According to DFT (r2SCAN), RuDySiB in P212121 has a volume of 14.7 Å^3/atom.
According to DFT (r2SCAN), K4I2O9 in P63/mmc has a volume of 17.1 Å^3/atom. In experiments on it, the volume is 17.10 Å³/atom (diffraction).
At the r²SCAN+rVV10 level, C19H15BBrNO2 in P-1 shows a volume of 10.2 Å^3/atom.
At the PET-MAD-S 1.6 (machine-learned potential) level, Ba4AsP11 in P1 shows a volume of 25.6 Å^3/atom.